According to HSE, Ta3Co2Mo4 (P-3m1) has an atomic volume of 15.7 Å3/atom. According to r2SCAN+U, Pa3PuO8 (Pm-3m) has an atomic volume of 13.6 Å3/atom. According to r²SCAN, Ag₂MgGeS₄ (Pc) has an atomic volume of 22.4 Å3/atom. At the r²SCAN level, Sr₅Ir₃O₁₂ (P-62m) shows an atomic volume of 13.8 Å3/atom. According to r²SCAN, La₂Zn₃Sn (Fmmm) has an atomic volume of 24.7 Å3/atom. At the vdW-DF3-opt2 level, TiCu₆Al₆ (Immm) shows an atomic volume of 13.6 Å3/atom. According to GGA-PBEsol, rutile MoO₂ (P4₂/mnm) has an atomic volume of 11.2 Å3/atom. Experimentally, it has a volume of 11.02 Å³/atom (diffraction). At the r²SCAN level, CaCo₄Zn₈ (I4/mmm) shows an atomic volume of 14.1 Å3/atom. According to DFT-LDA, Ga₂AlAsS₃ (Cm) has an atomic volume of 21.4 Å3/atom. At the HSE level, SbNO (I212121) (-1.5% uniaxial strain along [001]) shows an atomic volume of 20.5 Å3/atom. According to r²SCAN, MgTi5In2 (Amm2) has an atomic volume of 19.0 Å3/atom. According to r²SCAN, Y₅PtCu₄ (P4/mmm) has an atomic volume of 20.9 Å3/atom. According to r2SCAN+U, Rb2InNp3O12 (C2/m) has an atomic volume of 18.2 Å3/atom. According to r²SCAN, NdMnO4 (P21/c) has an atomic volume of 13.1 Å3/atom. At the MACE-MPA-0 (machine-learned potential) level, BaIrNiCu (R3m) shows an atomic volume of 21.8 Å3/atom. At the r2SCAN+rVV10 level, LiCu₅I₆ (P3m1) shows an atomic volume of 26.8 Å3/atom. According to HSE06+D3(BJ), 3R-TaSe₂ (R3m) (under an applied pressure of 4 GPa) has an atomic volume of 19.3 Å3/atom. When TaSe2 (P63/mmc) at ambient pressure is measured, the volume is 21.58 Å³/atom (diffraction). At the r2SCAN+rVV10 level, Sr₃Ce₂ZrP₆ (C2/m) shows an atomic volume of 25.2 Å3/atom. According to r²SCAN, Nb₂TaSiGe₅ (C2) (under biaxial strain of +2.4% in the (001) plane) has an atomic volume of 16.5 Å3/atom. According to r²SCAN, PdPt2Cu (R-3m) has an atomic volume of 14.4 Å3/atom. According to GAM, rock salt PbSe (Fm-3m) has an atomic volume of 32.5 Å3/atom. When it is measured, the volume is 28.45 Å³/atom (120 K, diffraction). According to r²SCAN, ordered Al₀.₂₅Ga₀.₇₅S (C2) has an atomic volume of 21.1 Å3/atom. At the r²SCAN level, AgRhS₂ (R3m) shows an atomic volume of 18.1 Å3/atom. According to GGA-PBEsol, SrPd3Cu2 (P6/mmm) has an atomic volume of 17.0 Å3/atom. At the r²SCAN level, CrFePt₆ (P4/mmm) shows an atomic volume of 14.8 Å3/atom. According to r²SCAN, Re7Os (P-6m2) has an atomic volume of 14.6 Å3/atom. According to r²SCAN, Al6P2As3Sb (P3m1) has an atomic volume of 23.1 Å3/atom. At the PET-MAD-S 1.6 (machine-learned potential) level, C₄H₇I₂NS₂ (Cc) (+0.8% uniaxial strain parallel to [010]) shows an atomic volume of 15.9 Å3/atom. Measurements on unstrained C4H7I2NS2 (Cc) find a volume of 15.58 Å³/atom (293 K, diffraction). At the GFN1-xTB (tight binding) level, WPtMo2S8 (P-6m2) (remark: doubtful: it relaxed to a cell whose proportions differ from the given one's by over 8%) shows an atomic volume of 17.2 Å3/atom. According to r2SCAN+rVV10, HgCN₂ (P2₁/c) has an atomic volume of 15.0 Å3/atom. In the lab, it shows a volume of 15.25 Å³/atom (diffraction). According to PET-OMAD-S (machine-learned potential), MgScNO (P4/mmm) (under an applied pressure of 5 GPa) has an atomic volume of 10.2 Å3/atom. According to r²SCAN, Sc8C3Se2 (C2/m) has an atomic volume of 18.9 Å3/atom.